Computed values

At the r2SCAN+U level, CsNiGaF<sub>6</sub> (space group No. 149) shows a magnetization M of 0.22 μB per atom.

According to r²SCAN, MgZn2-type ZrTc<sub>2</sub> has a magnetization M of 0.00 μB per atom.

At the r2SCAN+rVV10 level, C<sub>8</sub>H<sub>5</sub>FeNO<sub>2</sub>S (space group No. 11) shows a magnetization M of 0.00 μB per atom.

According to r2SCAN+U, Sc<sub>4</sub>GeTe<sub>4</sub> (space group No. 12) has a magnetization M of 0.00 μB per atom.

According to r²SCAN, Rh3PtAl4 (space group P4/mmm) has a magnetization M of 0.00 μB per atom.

According to r²SCAN, Mn<sub>6</sub>SiB<sub>2</sub> (space group No. 71) has a magnetization M of 0.00 μB per atom.

At the r2SCAN+rVV10 level, the cesium sodium bismuth bromide Cs2NaBiBr6 (space group Fm-3m, No. 225) shows a magnetization M of 0.00 μB per atom.

According to r²SCAN, NiPd<sub>5</sub>Au<sub>2</sub> (space group No. 55) has a magnetization M of 0.24 μB per atom.

According to r²SCAN, CsPuIrO<sub>6</sub> (space group No. 12) has a magnetization M of 0.09 μB per atom.

Experimentally, unstrained Fe2CoSi (F-43m) has a saturation moment per atom of 1.3 μB (polycrystal, 1.8 K, SQUID magnetometry). At the GGA-PBEsol level, inverse Heusler Fe<sub>2</sub>CoSi (space group No. 216) ((001)-plane biaxial strain: +1%) shows a magnetization M of 1.22 μB per atom.

According to r²SCAN, CoGa<sub>2</sub>Se<sub>4</sub> (space group No. 82) has a magnetization M of 0.00 μB per atom.

At the r2SCAN+U level, LiCoFeO4 (space group Imma) shows a magnetization M of 0.00 μB per atom.

According to r²SCAN, Mn4Fe2Sb3 (space group P-4m2) has a magnetization M of 0.00 μB per atom.

At the r2SCAN+U level, Ca<sub>2</sub>CoRhO<sub>6</sub> (space group No. 2) shows a magnetization M of 0.00 μB per atom.

At the r2SCAN+U level, FeTi<sub>3</sub>Sn<sub>2</sub>(PO<sub>4</sub>)<sub>6</sub> (space group No. 1) shows a magnetization M of 0.11 μB per atom.

At the r²SCAN level, FeInO<sub>4</sub> (space group No. 14) (using the RuInO<sub>4</sub> cell parameters) shows a magnetization M of 0.52 μB per atom.

At the r²SCAN level, NbCrPt<sub>5</sub> (space group No. 71) shows a magnetization M of 0.03 μB per atom.

At the r²SCAN level, VB<sub>4</sub> (space group No. 58) shows a magnetization M of 0.00 μB per atom.

According to HSE06, Mn<sub>2</sub>AlIn (space group No. 123) has a magnetization M of 1.79 μB per atom.

According to r²SCAN, PtGa<sub>4</sub> (space group No. 229) has a magnetization M of 0.00 μB per atom.

According to r²SCAN, WSi2 (space group C222) has a magnetization M of 0.00 μB per atom.

According to r²SCAN, VFeRuGa (space group No. 216) has a magnetization M of 0.00 μB per atom.

According to r2SCAN+rVV10, LiBi<sub>3</sub>S<sub>5</sub> (space group No. 12) has a magnetization M of 0.00 μB per atom.

According to HSEsol, TiPo<sub>3</sub>O<sub>8</sub> (space group No. 206) has a magnetization M of 0.00 μB per atom.

According to r2SCAN+rVV10, GaAlP2S8 (space group P222) has a magnetization M of 0.00 μB per atom.

According to r²SCAN, Hf2Mo3N6 (space group P63/mcm) has a magnetization M of 0.00 μB per atom.

At the r²SCAN level, Tm<sub>3</sub>Fe<sub>4</sub>Ge<sub>4</sub> (space group No. 71) (remark: 4f moments left out) shows a magnetization M of 0.00 μB per atom.

According to r²SCAN, WMo<sub>2</sub>N<sub>3</sub> (space group No. 186) has a magnetization M of 0.00 μB per atom.

At the r2SCAN+U level, ZnMnF<sub>4</sub> (space group No. 30) shows a magnetization M of 0.00 μB per atom.

At the r2SCAN+U level, Na<sub>2</sub>SrVO(PO<sub>4</sub>)<sub>2</sub> (space group No. 62) shows a magnetization M of 0.07 μB per atom.

At the r²SCAN level, ZrRh<sub>4</sub>Sn<sub>3</sub> (space group No. 139) shows a magnetization M of 0.11 μB per atom.

At the r²SCAN level, pyroxene-type BiGaO<sub>3</sub> shows a magnetization M of 0.00 μB per atom.